Computed values

Q: What does r²SCAN give for ZnCu2GeTe2S2(001) surface (Fmm2) (terminated by half a layer of Cu over 2 Te)?
A: The work function is 4.07 eV.

Q: What does B3PW91 give for HgTe (F-43m) (-1.5% [110] uniaxial strain)?
A: The uniaxial stress σ (positive in tension) is -0.618 GPa.

Task: estimate the r²SCAN result for AuCu2Pd2Mn (Pmc2_1).
Answer: largest sphere-integrated spin magnetic moment 4.11 μB and altermagnetic stabilisation energy, min E_other − min EAM -25 meV per magnetic atom

Task: estimate the rSCAN result for Zr2SrBaO6 (Imm2) (+2% [100] uniaxial strain).
Answer: volume per atom 14.5 Å³ per atom

Q: What does r²SCAN give for Ni10ScY (Pmmm)?
A: The yttrium 4d density of states at the Fermi energy per eV per yttrium atom is 0.25, the scandium 3d density of states at the Fermi energy per eV per scandium atom is 0.28 and the nickel 3d density of states at the Fermi energy per eV per nickel atom is 0.69.

Task: estimate the r²SCAN result for Nb2TaTi8 (C2/m).
Answer: logarithmic volume derivative of the magnetic moment 3.71

Task: estimate the r²SCAN result for Y4N2S (C2/m).
Answer: electric field gradient (EFG) Vzz at nitrogen nuclei 0.28 ×10²¹ V/m², nitrogen electric field gradient (EFG) asymmetry parameter 0.55, N NQCC (absolute value) 0.137 MHz, highest NQR transition frequency for N 0.122 MHz, electric field gradient (EFG) Vzz at sulfur nuclei -1.94 ×10²¹ V/m² and sulfur electric field gradient (EFG) asymmetry parameter 0.68

Q: What does r2SCAN+U+rVV10 give for CoK2Br2Cl4 (C2/m)?
A: The Co local moment is 1.80 μB, the Br local moment is -0.14 μB and the Cl local moment is -0.09 μB.

Q: What does r2SCAN+rVV10 give for C14H16CuN4O5 (P-1)?
A: The E above hull is 190 meV atom⁻¹, the crystal binding energy relative to isolated atoms is 4.88 eV/atom and the crystal density is 1.63 g/cm³.

Task: estimate the HSE result for TiV4C5 (R-3m) (at p = 3 GPa).
Answer: mean density of states in a window of roughly ±0.2 eV centred on EF 0.224 states/eV per atom

Task: estimate the r²SCAN result for RuZnLa2O6 (R-3).
Answer: opposite-spin valence band edge below the VBM 0.44 eV and spin splitting between the conduction band edges 1.54 eV

Q: What does r2SCAN + SOC give for electrons in the conduction band of SnZn2SiAs4 (I-42m) (remark: The undoped crystal's own electrons and holes change the coefficient by 10 μV/K or more up to 10¹⁸ per cm³ at 600 K and up to 10¹⁹ at 900 K, and the second set's often at heavier doping and lower temperature too. Those values hang on the gap, and on giving electrons and holes the same relaxation time. r2SCAN usually makes a gap too narrow. HSE06 gives these bands a gap of 0.69 eV)?
A: The (S²σ/τ)_max at T = 600 K subject to abs(S) ≥ 100 μV/K is 13 ×10¹⁰ W/(m K² s) and the (S²σ/τ)_max at T = 900 K subject to abs(S) ≥ 100 μV/K is 29 ×10¹⁰ W/(m K² s).

Task: estimate the r²SCAN result for Ti on Zr's site next to interstitial F in monoclinic ZrO2 (P21/c) (remark: the host may rearrange around Ti_Zr–F_i(0); Ti_Zr–F_i can rearrange into a lower defect).
Answer: (0/−) level relative to the valence band maximum 0.69 eV

Q: What does HSE give for a neutral vacancy on the Li sublattice in RhLi2O2F (P-3m1) (calculated in a cell of 54 atoms)?
A: The theoretical largest energy gap near the Fermi level is 2.934 eV, the theoretical E_LUMO − E_HOMO is 0.384 eV, the total spin magnetic moment of the cell is 1 μB and the largest local magnetic moment (spin contribution) is 0.170 μB.

Task: estimate the r²SCAN result for FePO (P2_1/c).
Answer: crystal density 5.198 g/cm³, ⟨dNN⟩ 1.801 Å, lattice parameter a 5.179 Å, lattice parameter b 5.076 Å, c-axis lattice parameter 5.123 Å and conventional-cell β 102.7 degrees

In experiments on Ta2Ba3Se9 (P21/c), the band gap is 1.6 eV (monoclinic Ba3TM2Se9 type, powder, 298 K, UV-vis diffuse reflectance).
Q: What does vdW-DF-cx give for Ta2Ba3Se9 (P2_1/c)?
A: The theoretical smallest direct gap is 1.09 eV.

Task: estimate the r2SCAN+D3(BJ) result for CH7N7O4 (Pc) (remark: doubtful).
Answer: electron effective mass 6.55 m₀

Task: estimate the r2SCAN+rVV10 result for C16H24CoKO10 (R3).
Answer: pressure derivative of the band gap -2.7 meV/GPa, theoretical ∂Eg/∂(ln V) 0.03 eV and bulk modulus B 11.5 GPa

Task: estimate the r2SCAN+D4 result for WNbONI4 (P1).
Answer: formation energy -0.84 eV/atom

Q: What does r2SCAN+rVV10 give for AlSnBrCl4 (C2/m) (remark: has imaginary modes)?
A: The frequency of the most unstable phonon mode is -37 cm⁻¹, the phonon cut-off frequency ν_max is 536 cm⁻¹ and the highest Γ-point LO phonon wavenumber is 536 cm⁻¹.

Q: What does r²SCAN give for a film of crystalline PtW on a-HfSiO4 (remark: a learned potential made the glass; this method failed its lab check)?
A: The EWF is 4.946 eV.

Q: What does r²SCAN give for a random solid solution of Cu2Cd0.875Zn0.125GeS4 (Pmn2_1)?
A: The formation energy is -0.52 eV/atom.

Task: estimate the r2SCAN with HSE06 band edges result for substitutional In on the Sn site in SnB4O7 (Pmn2_1).
Answer: zero-phonon line for electron capture in charge state 0 2.54 eV, Franck–Condon relaxation energy on electron trapping by the 0 charge state 1.24 eV, average vibrational quantum for electron capture by a centre of charge 0 78 meV, lower-bound estimate of the Huang–Rhys parameter S for electron trapping in charge state 0 15.9, classical barrier height Eb for radiationless electron capture at defect charge 0 0.34 eV and vertical emission energy for radiative electron capture by the 0 state 1.31 eV

Q: What does r²SCAN give for LaPuN3 (P-1)?
A: The electron effective mass mn* (density of states) is 1.0 m₀, the effective density of states in the conduction band at 300 K is 2.5e+19 cm⁻³, the gap to the next-higher conduction band in the same spin channel is 0.38 eV, the E_CBM(opposite spin) − E_CBM is 0.72 eV, the hole effective mass mh* is 2.9 m₀ and the effective hole mass for density of states calculations is 2.4 m₀.

Q: What does r2SCAN with HSE06 band edges give for the H interstitial in chalcopyrite AlGaN2 (at the chemical potential limit most favorable to the defect)?
A: The formation energy (charge +1, Fermi level at VBM) is -0.12 eV and the formation energy (charge -1, Fermi level at VBM) is 5.76 eV.

In the lab, AlCo2Ta (Fm-3m) shows a saturation moment per atom of 0.375 μB.
Task: estimate the SCAN result for AlCo2Ta (Fm-3m).
Answer: magnetic moment 0.50 μB per atom

Task: estimate the r2SCAN+rVV10 result for AgSrSb (P6_3/mmc).
Answer: rigidity modulus 32.3 GPa, Young's modulus 79.6 GPa, Poisson coefficient 0.23, crystal density 6.27 g/cm³, bulk modulus B 45.4 GPa and universal elastic anisotropy index 0.50

Q: What does HSE give for Ga2InB2P5 (R3m)?
A: The volume per atom is 17.7 Å³ per atom.

Measurements on BiPdEr (F-43m) find a Young's modulus of 110 GPa (half-Heusler, polycrystal, PEM).
Q: What does revTPSS give for half-Heusler BiPdEr?
A: The G (polycrystalline average) is 42.7 GPa, the polycrystalline Young's modulus E is 111 GPa, the isotropic transverse contraction ratio is 0.297, the elastic stiffness c11 is 145 GPa, the elastic stiffness c12 is 64.2 GPa and the elastic stiffness c13 is 64.2 GPa.

Task: estimate the r2SCAN+rVV10 result for C13H11N3O2Os (P-1).
Answer: formation energy -0.12 eV/atom

Task: estimate the r2SCAN+rVV10 result for AsP3 (Cm).
Answer: bulk modulus B0 32 GPa

Q: What does r²SCAN give for Sn3PtPd2Y3 (P-62m)?
A: The mean Y Bader volume is 15.7 Å^3, the mean Pd Bader volume is 26.1 Å^3, the mean Pt Bader volume is 24.3 Å^3 and the mean Sn Bader volume is 24.0 Å^3.